Calculated properties

1. B2 cobalt aluminide (space group Pm-3m), uniaxial [110] strain of +2.25%, laterally clamped: r2SCAN (remark: without LO-TO splitting) maximum zone-center phonon frequency (no LO-TO splitting) 350 1/cm
2. Co2PtPd2Ni3 (space group Pmm2): EAM (force field) (remark: without LO-TO splitting) maximum zone-center phonon frequency (no LO-TO splitting) 270 1/cm
3. TlPbTeI (space group Cmc2_1): r2SCAN+rVV10 (remark: without LO-TO splitting) maximum zone-center phonon frequency (no LO-TO splitting) 109 1/cm
4. Bi2TiMoO8 (space group C2): PET-MAD-S 1.6 (machine-learned potential) (remark: without LO-TO splitting) maximum zone-center phonon frequency (no LO-TO splitting) 822 1/cm
5. Heusler TiNi2Sn, at a pressure of 2 GPa: PBEsol (remark: without LO-TO splitting) maximum zone-center phonon frequency (no LO-TO splitting) 222 1/cm
6. RaSrPbF6 (space group Imm2): HSE06 (remark: without LO-TO splitting) maximum zone-center phonon frequency (no LO-TO splitting) 313 1/cm
7. Rb6TlAlO6 (space group Cm): SevenNet-l3i5 (machine-learned potential) (remark: without LO-TO splitting) maximum zone-center phonon frequency (no LO-TO splitting) 648 1/cm
8. B2 TiRu, (110) in-plane biaxial strain of +2%: PBE (remark: without LO-TO splitting) maximum zone-center phonon frequency (no LO-TO splitting) 214 1/cm
9. AgCuIn2 (space group Pmm2): MACE-MPA-0 (machine-learned potential) (remark: without LO-TO splitting) maximum zone-center phonon frequency (no LO-TO splitting) 167 1/cm
10. wurtzite AlAs (space group P63mc), -0.75% uniaxial strain along [1-100]: CHGNet 0.3.0 (machine-learned potential) (remark: without LO-TO splitting) maximum zone-center phonon frequency (no LO-TO splitting) 211 1/cm; vs measured: unstrained AlAs (zinc blende, F-43m): highest zone-centre phonon = 363 cm⁻¹ (Raman)
11. cubic cadmium sulphide (space group F-43m), at a pressure of 2 GPa: PBEsol (remark: without LO-TO splitting) maximum zone-center phonon frequency (no LO-TO splitting) 248 1/cm; vs measured: CdS (F-43m): highest zone-centre phonon = 246 cm⁻¹ (film, 4.1 nm, 100 K, in situ resonant Raman)
12. CsCl-type IrAl: PBEsol (remark: without LO-TO splitting) maximum zone-center phonon frequency (no LO-TO splitting) 294 1/cm
13. Cs2AgBiBr6 (space group Fm-3m): PBEsol (remark: without LO-TO splitting) maximum zone-center phonon frequency (no LO-TO splitting) 175 1/cm; vs measured: highest zone-centre phonon = 177.3 cm⁻¹ (single crystal, multi-wavelength Raman spectroscopy)
14. MgHgS2 (space group P-4m2): r2SCAN (remark: without LO-TO splitting) maximum zone-center phonon frequency (no LO-TO splitting) 349 1/cm
15. D022 niobium trialuminide (space group I4/mmm), -2% strain applied along the [110] axis: PET-MAD-S 1.6 (machine-learned potential) (remark: without LO-TO splitting) maximum zone-center phonon frequency (no LO-TO splitting) 385 1/cm
16. rock salt lithium iodide, -1% strain applied along the [001] axis: PBEsol (remark: without LO-TO splitting) maximum zone-center phonon frequency (no LO-TO splitting) 185 1/cm; vs measured: LiI (Fm-3m): highest zone-centre phonon = 144 cm⁻¹ (film, far-infrared transmission)